HSE06+SOC gives n-type carriers in SrHfSiO$_{5}$ [C2/c, no. 15] a Seebeck coefficient at 600 K (doping 1e+18 per cm³) of -539 μV/K, a Seebeck coefficient at 600 K (doping 1e+19 per cm³) of -343 μV/K, a Seebeck coefficient at 600 K (doping 1e+20 per cm³) of -166 μV/K and a Seebeck coefficient at 600 K (doping 1e+21 per cm³) of -77 μV/K. r2SCAN predicts that Sc$_{4}$Pt$_{5}$Zn [P4/mmm, no. 123] has a colour CIELAB (L*) of 76, a colour CIELAB (a*) of 2, a colour CIELAB (b*) of 22 and a colour CIELAB (C*) of 22. r2SCAN predicts that Sc2HfNbN4 [P2/m] has an elastic constant (C11) of 480 GPa, an elastic constant (C12) of 131 GPa, an elastic constant (C13) of 148 GPa, an elastic constant (C22) of 487 GPa, an elastic constant (C23) of 153 GPa and an elastic constant (C33) of 468 GPa. r2SCAN predicts that α-distrontium diphosphate has an energy of formation of -3.02 eV/atom. HSE06 gives KAuF6 [R-3m] a theoretical least direct gap of 4.41 eV, a theoretical band gap with spin-orbit coupling of 4.34 eV and a theoretical least direct gap with spin-orbit coupling of 4.35 eV. r2SCAN+rVV10 gives RhGeTe [Pbca, no. 61] a net moment of 0.00 μB/atom. HSE06+SOC gives n-type carriers in pyrite-type palladium diantimonide a Seebeck coefficient at 300 K (doping 1e+18 per cm³) of 21 μV/K, a Seebeck coefficient at 300 K (doping 1e+19 per cm³) of 21 μV/K, a Seebeck coefficient at 300 K (doping 1e+20 per cm³) of 21 μV/K and a Seebeck coefficient at 300 K (doping 1e+21 per cm³) of 7 μV/K. r2SCAN gives BaPd$_{2}$In$_{2}$ [C2/m, no. 12] a width of hyperbolic range of 0.00 eV and a mean interband ε2 from 800 to 2500 nm of 31. r2SCAN predicts that Hg$_{3}$AsS$_{4}$Br [P6$_{3}$mc, no. 186] (remark: signs depend on the cell's orientation) has a piezoelectric strain coefficient (d15) of -2.3 pC/N, a piezoelectric strain coefficient (d31) of -1.4 pC/N and a piezoelectric strain coefficient (d33) of 12.8 pC/N. AM05 gives AgBiP$_{2}$Se$_{6}$ [R-3, no. 148] (remark: it relaxed far from the starting structure) a theoretical band gap of 1.45 eV. In experiments on it, the band gap is 1.44 eV (single crystal, optical transmission). r2SCAN predicts that Sc$_{6}$Sn$_{2}$N [Fm-3m, no. 225] has a net moment of 0.49 μB/atom. r2SCAN predicts that In$_{3}$Al$_{2}$As$_{3}$Bi$_{2}$ [R3m, no. 160] has a volume of 29.9 Å³/atom. PBEsol predicts that Y$_{2}$Ge$_{3}$Si$_{2}$ [C2/m, no. 12] (remark: without LO-TO splitting) has a top optical phonon of 384 cm-1. r2SCAN gives La$_{2}$Rh$_{3}$ZnSi$_{4}$ [P-4m2, no. 115] a shear modulus of 44.0 GPa, a Young's modulus of 119 GPa, a Poisson ratio of 0.35, a density of 7.12 g/cm³, a hydrostatic bulk modulus of 135 GPa and a universal anisotropy index of 0.96. r2SCAN+rVV10 shifted to the HSE06 gap gives KTlZnCl4 [P21/m] an onset of direct absorption at 1 per μm of 5.52 eV, a theoretical onset above band gap of 0.17 eV, an onset of direct absorption at 10 per μm of 5.75 eV, a direct absorption at 589 nm of 0.00 per μm and an efficiency of an ideal solar cell 0.5 μm thick by direct absorption of 0.0 %. r2SCAN+rVV10 with HSE06 band edges predicts that WTe$_{2}$/MoSeS bilayer (remark: this method failed a lab check: barrier for holes) has a hole barrier from the lower sheet into the upper of -1.493 eV. r2SCAN+U gives KPbMoF$_{6}$ [P-31c, no. 163] a net moment of 0.33 μB/atom. r2SCAN predicts that Nb$_{4}$CoAs [P4/mcc, no. 124] has a bulk modulus of 198 GPa. MACE-MPA-0 (machine-learned potential) predicts that NbMo$_{4}$Pt$_{2}$Rh [P-4m2, no. 115] has a volume of 16.0 Å³/atom. r2SCAN predicts that Mg$_{2}$Ni$_{7}$Al$_{12}$ [P-6, no. 174] has an electrons per atom (filled shells, Ni 3d) of 9.0, a band centre from the Fermi level (filled shells, Ni 3d) of -2.35 eV, an electrons per atom (filled shells, Al 3p) of 2.4 and a band centre from the Fermi level (filled shells, Al 3p) of -4.24 eV. r2SCAN predicts that TiVCu$_{4}$In$_{2}$ [P4/mmm, no. 123] has a field gradient Vzz (Ti) of -0.16 ×10²¹ V/m², a field gradient's asymmetry (Ti) of 0.66, a quadrupole coupling size (Ti) of 0.953 MHz, a highest NQR line (Ti) of 0.195 MHz, a field gradient Vzz (V) of 1.11 ×10²¹ V/m² and a field gradient's asymmetry (V) of 0.95. r2SCAN+U predicts that the (11-1) face of MnGa$_{2}$F$_{6}$ [C2/c, no. 15] (terminated by F (out of GaF$_{4}$) over Ga, GaF$_{3}$ (out of GaF$_{4}$) and F, from the bulk band edges) has a surface electron affinity of 3.04 eV. r2SCAN predicts that full-Heusler HfCo$_{2}$Sn has a lowest optical phonon at the zone centre (negative if imaginary) of 169.6 cm⁻¹. r2SCAN+rVV10 with HSE06 band edges predicts that Li$_{2}$O(111) grown on PrAlO$_{3}$(0001) (remark: 4f levels left out) has a valence offset (film less substrate) of 2.45 eV and a conduction offset (film less substrate) of 3.67 eV. r2SCAN gives La2Pt6SnSi [Pmmn] a plasma frequency of 3.65 eV, a rms Fermi velocity of 4.55 ×10⁵ m/s, a resistivity times mean free path of 18.5 ×10⁻¹⁶ Ω m², a lowest plasma frequency of 3.20 eV, a highest plasma frequency of 4.09 eV and a resistivity times mean free path along best axis of 15.4 ×10⁻¹⁶ Ω m². r2SCAN predicts that Rb$_{4}$Cd$_{3}$F$_{10}$ [I4/mmm, no. 139] has a theoretical least direct gap of 5.33 eV. r2SCAN+rVV10 predicts that BiSn$_{5}$Te$_{4}$ [I4/mmm, no. 139] has a plasma frequency of 3.33 eV, a rms Fermi velocity of 8.17 ×10⁵ m/s, a resistivity times mean free path of 38.3 ×10⁻¹⁶ Ω m², a lowest plasma frequency of 2.62 eV, a highest plasma frequency of 3.64 eV and a resistivity times mean free path along best axis of 33.2 ×10⁻¹⁶ Ω m². r2SCAN+SOC gives holes in Sr2Ti6O11N2 [Cm] (remark: The holes are so heavy that they may hop rather than move in bands, which the calculation assumes) a Seebeck coefficient at 600 K (doping 1e+18 per cm³) of 762 μV/K, a Seebeck coefficient at 600 K (doping 1e+19 per cm³) of 563 μV/K, a Seebeck coefficient at 600 K (doping 1e+20 per cm³) of 365 μV/K and a Seebeck coefficient at 600 K (doping 1e+21 per cm³) of 169 μV/K. r2SCAN predicts that AuCr4S8 [F-43m] has a states at Fermi level with spin-orbit coupling of 0.45 per eV per atom. r2SCAN gives Hf$_{2}$Au [I4/mmm, no. 139] a theoretical band gap with spin-orbit coupling of 0.00 eV. r2SCAN+rVV10 gives the (101) face of K$_{2}$NaGaP$_{2}$ [Ibam, no. 72] (terminated by P over K$_{2}$NaGa) a surface energy of 0.53 J/m2. r2SCAN predicts that Ti2CrIn [P4/mmm] has a Neel temperature of 536 K, a mean field temperature of 702 K, a Curie Weiss temperature of 557 K and a magnon bandwidth of 444 meV.